Simulation summary

crystal	symmetry	system	method	remark	result	expt.
KMoP2O7	P21/c	-	r²SCAN+U	-	Néel temperature T_N 5.3 K; T_ord (mean field) 8.8 K; Curie–Weiss temperature -3.7 K; total magnon bandwidth W_mag 2.0 meV; maximum magnon velocity v_max 0.70 km s⁻¹; min. magnon speed 0.18 km s⁻¹	-
Ca2CoAl4Ge2	I4/mmm	-	r²SCAN	-	ratio of absorption cross-section to particle volume for a small sphere suspended in water at wavelengths of 400 to 700 nm 12 μm²/μm³; ratio of absorption cross-section to particle volume for a small sphere suspended in water at wavelengths of 700 to 1350 nm 5.1 μm²/μm³	-
AgZn3	P-6m2	-	r²SCAN	-	imaginary part of the interband dielectric function at 0.5 eV 79; imaginary part of the interband dielectric function at 0.75 eV 68; imaginary part of the interband dielectric function at 1 eV 33; imaginary part of the interband dielectric function at 1.25 eV 27; imaginary part of the interband dielectric function at 1.5 eV 25; imaginary part of the interband dielectric function at 2 eV 29	-
W(110) on In2O3(0001) (corundum structure)	-	-	r²SCAN+rVV10	-	interfacial distance 1.92 Å	-
Na2O	Fm-3m	(111) surface	r²SCAN	-	surface ionization potential 3.16 eV	-
Ta2NbMo2S10	Cm	two-dimensional crystal, 1L nanosheet	r²SCAN+D3(BJ)	-	mean density of states in a window of roughly ±0.2 eV centred on E_F 0.370 states/eV per atom	-
AgIn3P2Te2	P-4m2	Ag-on-In antisite (Ag_In), crystallographic site 1d, (x, y, z) = (0, 0, 0.5)	r²SCAN+rVV10 with HSE06 band edges	further charges may be stable	E(0/1−) - E_VBM 0.05 eV; E_CBM - E(0/1−) 0.68 eV; E(1−/2−) - E_VBM 0.20 eV; E_CBM - E(1−/2−) 0.52 eV	-
Ti3Mo2	I4/mmm	-	r²SCAN	-	volume 16.2 Å³/atom	-
C8H24Cu5N34	P-1	-	r²SCAN+rVV10	-	distance to the convex hull 376 meV/atom; E_coh per atom 4.06 eV/atom; mass density 2.14 g cm⁻³	-
RuAl(110)/ZrO2(110) (polar orthorhombic hafnia type)	-	-	r²SCAN+rVV10	this method failed a lab check: a work of adhesion's change between two substrates	work of separation 1.76 J/m²; work of adhesion (capped at twice the metal surface energy) 1.76 J/m²; contact angle (CA) 110 degrees	-
K5(O2)Br3	P4/mmm	-	r²SCAN+rVV10	-	theoretical band gap 1.98 eV	-
Ag3InGa2	Pmmn	-	r²SCAN	-	average Ag Bader charge -0.17 e; average In Bader charge 0.34 e; average Ga Bader charge 0.09 e	-
ordered Rb0.5K0.5SbS2	C2	(100) slab, 7.6 Å thick layer	r²SCAN+D3(BJ)	-	CBM depth below vacuum 2.16 eV	-
LaAgO2	R-3m	-	r²SCANh	-	clamped-ion dielectric permittivity ε(∞) 4.23; lowest Γ-point optical vibrational wavenumber 85 cm⁻¹; highest optical phonon frequency for q → 0 including the nonanalytic term 622 cm⁻¹	-
In2GaAl2Sb5	Imm2	-	GGA-PBEsol	-	lowest optical phonon frequency at Γ (imaginary shown as negative) 37.82 cm⁻¹	-
Hf2FeCo2IrAl2	P-4m2	-	r²SCAN	-	density of states at the Fermi level with spin-orbit coupling 0.26 per eV per atom; cohesive energy with SOC 5.55 eV/atom	-
MgLu2O4	Imma	-	r²SCAN+D3(BJ)-ATM	-	ΔE_f -3.52 eV/atom	-
ordered AlAs0.4Sb0.6	Cm	-	r²SCAN	-	mass density 4.043 g cm⁻³; avg. NN distance r_NN 2.528 Å; unit-cell parameter a 14.03 Å; cell parameter along the b axis 4.230 Å; lattice parameter c 10.35 Å; β angle of the conventional unit cell 119.6 degrees	-
Ni2FePdO6	R3	at a temperature of 300 K	r²SCAN+U	metallic, and in good metals electrons carry most of the heat; the lattice part leaves out scattering by electrons, so may be too high	lattice thermal conductivity 15 W/m·K; lattice contribution to thermal conductivity in the isotopically pure limit 15 W/m·K; lattice thermal conductivity κ_L for 100 nm grains 8.6 W/m·K; thermal diffusivity due to phonons 4.8 mm²/s; ρc_v 3.18 MJ/(m³ K); heat-capacity-weighted anharmonic phonon linewidth as a percentage of frequency 1.2	-
In3Pb	Pm-3m	-	GGA-PBEsol	without LO-TO splitting	highest-frequency Γ mode without LO–TO splitting 99 cm⁻¹	-
Pt8SiB2	C2/m	-	r²SCAN	-	bulk modulus 211 GPa	-
ordered MgTe0.25Se0.75	R3m	Tb at the Mg position (Tb_Mg), 3a site at (0, 0, 0.49)	r²SCAN+rVV10 with HSE06 band edges	further charges may be stable	zero-phonon line for hole capture in charge state 0 2.04 eV; Franck–Condon shift for hole capture at charge 0 0.82 eV; average phonon energy for hole capture in charge state 0 24 meV; Huang–Rhys factor (lower bound) for hole capture in the 0 charge state 34.0; crossing-point barrier for nonradiative multiphonon hole capture by the center in charge state 0 0.45 eV; peak emission energy E_em for hole capture at charge 0 (if radiative) 1.22 eV	-
Cs2HgSe2	I4/mmm	-	HSEsol	-	theoretical E_g^dir 2.69 eV; theoretical E_g (with SOC) 2.54 eV; mass density 4.48 g cm⁻³; energy above the convex hull of competing phases 5 meV/atom	Cs2HgSe2 (Pbam): optical gap = 2.9 eV (powder, diffuse reflectance onset), optical gap = 3.0 eV (at an unstated temperature, by diffuse reflectance, on a powder)
C6H16N2O10Te2V2	P-1	-	r²SCAN+rVV10	-	elastic constant C11 65.6 GPa; elastic constant C12 7.8 GPa; elastic constant C13 23.3 GPa; elastic constant C22 104 GPa; elastic constant C23 14.7 GPa; elastic constant C33 36.6 GPa	-